Calculated properties

Y8Ge3PTe4 (space group R-3m)
functional: r2SCAN+rVV10
PDOS(EF) of yttrium 4d orbitals per eV per atom of Y: 0.27
PDOS(EF) of germanium 4s orbitals per eV per atom of Ge: 0.001
PDOS(EF) of germanium 4p orbitals per eV per atom of Ge: 0.071
PDOS(EF) of phosphorus 3p orbitals per eV per atom of P: 0.031
PDOS(EF) of tellurium 5s orbitals per eV per atom of Te: 0.001
PDOS(EF) of tellurium 5p orbitals per eV per atom of Te: 0.041

ordered InP0.5As0.5 (space group P3m1), under biaxial strain of +1.2% in the (0001) plane
functional: GFN1-xTB (tight binding)
lowest zone-centre optic mode frequency (negative when imaginary): 23.35 1/cm

Sr3Cu2Sc2O5S2 (space group I4/mmm), (101) surface, ending in half a plane of Sr over O, from the bulk band edges
functional: DFT-HSE06
surface electron affinity: 0.62 eV

Al2 Ru1 (space group I4/mmm), under biaxial strain of -0.75% in the (100) plane
functional: DFT-r2SCAN
calculated bandgap: 0.00 eV
expt.: unstrained Al2 Ru1 (Fddd): band gap = 0.3 eV (polycrystal, 95% dense, Arrhenius fit of resistivity above 500 K)

Ag2 Y13 (space group P-1)
functional: DFT-r2SCAN
mean Bader charge on yttrium atoms: 0.36 e
mean Bader charge on silver atoms: -2.29 e

Cu3 Ni1 (space group Cmmm), (001) face, half a plane of NiCu termination above 2 Cu
functional: DFT-r2SCAN
direction-averaged surface stress (tensile positive): 1.8 N/m

Hf2AlN MAX phase (space group P63/mmc)
functional: DFT-r2SCAN
bare conduction-electron plasma energy Ep: 4.44 eV
minimum unscreened plasma energy over polarizations: 3.91 eV
first (lowest) plasmon energy: 15.44 eV
absorptance averaged over the solar spectrum in the opaque limit: 47 %
visible transmittance T_vis at a film thickness of 10 nm: 27 %
bandwidth of hyperbolic dispersion: 0.00 eV

Mo2 Ni3 O11 Se1 (space group P-1)
functional: r2SCAN+U
average volume per atom: 11.8 Å3/atom
expt.: volume = 11.78 Å³/atom (293 K, diffraction)

Au1 Cu1 Ge1 Se3 (space group Fdd2)
functional: r2SCAN+rVV10
E_form: -0.19 eV/atom

L12 NbZn3 (space group Pm-3m)
functional: DFT-r2SCAN
intensity reflection coefficient at 450 nm: 40 %
intensity reflection coefficient at 550 nm: 36 %
intensity reflection coefficient at 633 nm: 37 %
intensity reflection coefficient at 650 nm: 39 %

O6 Ru1 Sr2 Y1 (space group Fm-3m)
functional: DFT-r2SCAN
electric field gradient (EFG) Vzz at ruthenium nuclei: -0.179 ×10²¹ V/m²
ruthenium electric field gradient (EFG) asymmetry parameter: 0.00
magnitude of CQ(Ru): 1.99 MHz
highest nuclear quadrupole resonance frequency of ruthenium: 0.598 MHz
electric field gradient (EFG) Vzz at oxygen nuclei: 4.09 ×10²¹ V/m²
oxygen electric field gradient (EFG) asymmetry parameter: 0.06

delta-HfN, ε_[111] = -1.2%, uniaxial
functional: LAK
N(E) within ~0.2 eV of EF: 0.295 states/eV per atom
Fermi velocity averaged over the Fermi surface: 11.01 10⁵ m/s

Cu1 Si2 Zr1 (space group P4/nmm)
functional: DFT-r2SCAN
relative increase in electrical resistivity with temperature at 300 K: 0.40 % per K
electrical resistivity at 77 K: 2.1 micro-ohm cm
electrical resistivity ρ at 300 K of a 8 nm wire oriented along the most favourable of the three axes: 36 micro-ohm cm
current-weighted electron mean free path at 300 K: 7.7 nm
Drude relaxation time at 300 K: 12 fs
κel at 300 K from the Wiedemann–Franz relation: 32 W/mK

MoMn8Ru3 (space group P3m1)
functional: DFT-r2SCAN
unscreened plasma frequency: 1.57 eV
rms band velocity at the Fermi level: 1.24 ×10⁵ m/s
product of resistivity and mean free path: 28.0 ×10⁻¹⁶ Ω m²
minimum plasma frequency: 1.07 eV
ωp,max: 1.77 eV
figure of merit ρλ along the optimal transport axis: 22.6 ×10⁻¹⁶ Ω m²

Cd1 Na8 (space group I4/mmm), (001) face
functional: r2SCAN+rVV10
workfunction: 2.83 eV

Ge7 Si25 (space group P1), gallium atom occupying a germanium lattice site, site 1a: 1.0 0.99 0.25
functional: r2SCAN with HSE06 band edges
charge-state transition level (0/-) referenced to the VBM: 0.03 eV
charge-state transition level (0/-) under the CBM: 1.03 eV

Ag1 F5 Na4 (space group Immm), sodium vacancy, 4i position, fractional coordinates 0, 0, 0.4
functional: r2SCAN with HSE06 band edges
remark: further charges may be stable; Its formation energy is below zero at every Fermi level, so either the crystal takes up this defect in bulk, or a competing phase that would limit it isn't listed
ZPL energy for electron capture by the 0 charge state: 1.85 eV
Franck-Condon shift dFC for capture of an electron by a center of charge 0: 1.57 eV
average phonon energy for electron capture in charge state 0: 44 meV
lower bound on the Huang–Rhys factor S for electron capture in charge state 0: 35.3
classical nonradiative multiphonon (NMP) barrier for electron capture in charge state 0: 0.01 eV

Ba1 Co4 O12 Sr3 (space group P1), (01-1) face, BaSr termination above 2 O, from the bulk band edges
functional: r2SCAN+U
surface electron affinity: 2.68 eV

Ga3 Hf2 Ni1 (space group Cm)
functional: DFT-r2SCAN
average volume per atom: 16.1 Å3/atom

Co1 Pt2 (space group Immm)
functional: DFT-r2SCAN
⟨V_Bader⟩(Co): 10.0 Å3
⟨V_Bader⟩(Pt): 16.1 Å3

Bi1 Cr1 O6 Te1 (space group P-31c), evaluated at temperature T = 300 K
functional: r2SCAN+U
cubic anharmonic force as a percentage of the harmonic force at classical thermal displacements: 13
100 × τ_4ph⁻¹/τ_total⁻¹ for heat-carrying modes: 8
tunnelling contribution as a percentage of thermal conductivity: 6

Cu1 Ho3 S7 Si1 (space group P63), (10-10) face, S termination above S and Ho
functional: DFT-r2SCAN
remark: 4f levels left out
direction-averaged surface stress (tensile positive): 1.1 N/m

amorphous Mg44Al34B14Si8 oxide
functional: r2SCAN+rVV10
remark: a learned potential made the glass; this method failed its lab check; its conductivities tend to be low
thermal conductivity at 100 K from Allen-Feldman theory: 0.547 W/mK
thermal conductivity at 150 K from Allen-Feldman theory: 0.826 W/mK
thermal conductivity at 200 K from Allen-Feldman theory: 1.02 W/mK
thermal conductivity at 250 K from Allen-Feldman theory: 1.16 W/mK
thermal conductivity at 400 K from Allen-Feldman theory: 1.37 W/mK
thermal conductivity at 500 K from Allen-Feldman theory: 1.44 W/mK

NaTa0.5Sb0.5O3/K0.5Ag0.5TaO3 heterostructure on BiAl0.75Sc0.25O3(001)
functional: a dielectric-dependent hybrid + SOC
remark: this method failed a lab check: barrier for electrons
conduction band offset Ec(K0.5Ag0.5TaO3) − Ec(NaTa0.5Sb0.5O3): -1.089 eV